compound  symmetry  system  method  remark  result  experiment
Sr4GeP4  P4_2/nmc  -  r2SCAN+rVV10  -  in-plane (ab) hole effective mass 0.78 m₀; c-axis hole effective mass 3.6 m₀  -
winstanleyite (TiTe3O8)  -  -  r2SCAN shifted to the HSE06 gap  -  direct-transition absorption onset at α = 10 × 10⁴ cm⁻¹ 4.30 eV; optical absorption coefficient for vertical transitions at a wavelength of 589 nm 0.00 per μm; η_max of an ideal 0.5 μm thick solar cell (direct transitions only) 0.0 %  -
PbBiO2Cl  Cmcm  -  optB86b-vdW  -  computed smallest direct gap 2.08 eV  optical gap = 2.45 eV (at an unstated temperature, by diffuse reflectance, on a powder)
AlCo6Mo  P-6m2  neutral Mo-on-Co antisite (Mo_Co) (site 2 of 2), 24-atom supercell  GGA-PBEsol  -  electronic DOS in a window of about ±0.4 eV centered on the Fermi energy 1.273 states/eV per atom; DOS spin polarization near EF -4.64 %; total spin moment ms of the cell 4.42 Bohr magnetons; largest local magnetic moment (spin contribution) 0.685 Bohr magnetons  -
rhombohedral Sb2Te3  R-3m  interstitial Fe, in the growth that favours it most  r2SCAN+rVV10 with HSE06 band edges  further charges may be stable  formation energy in the +3 charge state with the Fermi level at the valence band maximum 1.24 eV; formation energy in the +2 charge state with the Fermi level at the valence band maximum 1.12 eV; formation energy in the +1 charge state with the Fermi level at the valence band maximum 1.22 eV; formation energy in the 0 charge state with the Fermi level at the valence band maximum 1.60 eV  -
Co2GeAs  P2_1/c  -  r2SCAN meta-GGA  -  450 nm reflectance 43 %; 550 nm reflectance 47 %; 633 nm reflectance 52 %; 650 nm reflectance 52 %  -
ordered In0.25Ga0.75Te0.5S0.5  P3m1  at p = 3 GPa  rVV10  -  lowest optical-branch frequency at the BZ center (negative for an imaginary mode) 27.72 cm-1  -
BiPd  Cmcm  -  r2SCAN+rVV10  -  shear modulus 26 GPa; Young's modulus 71 GPa  -